First-principles data

compound; space group; case; measured; method; mean atomic volume [A^3/atom]
In16O17; Amm2, No. 38; -; -; r2SCAN; 18
RuMo2Ti2; I4/mmm, No. 139; +2.4% [100] uniaxial strain; -; r2SCAN; 15
BiOsWO7; P21; -; -; HSE06; 14
MgBa2SeO6; Fm-3m, No. 225; -; -; PET-OMat-S (machine-learned potential); 13
Sn4AlInNa2; Cc, No. 9; -; -; r2SCAN+rVV10; 28
cubic perovskite HgCsF3; -; under biaxial strain of -1.2% in the (111) plane; unstrained HgCsF3 (Pm-3m): volume 19.09 Å³/atom (diffraction); PBEsol+D3(BJ); 18
RhZnAc2O6; P21/c, No. 14; -; -; r2SCAN; 13
C2H5Cl; P21/c, No. 14; 1 GPa; C2H5Cl (P21/c) at ambient pressure: volume 11.05 Å³/atom (120 K, diffraction); HSE06+D3(BJ); 10
Al6Ru2Ta; Fmmm, No. 69; -; -; r2SCAN; 15
MgTiRh4Zn2; P4/mmm; P4/mmm order with 33% unlike pairs; -; PET-OMat-S (machine-learned potential); 14
Li4RuO5; C2/c; -; -; r2SCAN; 10
Fe4ZrHf; P-3m1, No. 164; -; -; PBEsol; 14
V3Si2O8; P21/c, No. 14; -; -; HSE06; 11
RuNaP2O7; C2, No. 5; -; -; r2SCAN; 11
vacancy-ordered double perovskite TiCs2Cl6; -; -; volume 29.64 Å³/atom (diffraction); r2SCAN+rVV10; 29
VNi5; C2/m; -; -; r2SCAN+rVV10; 11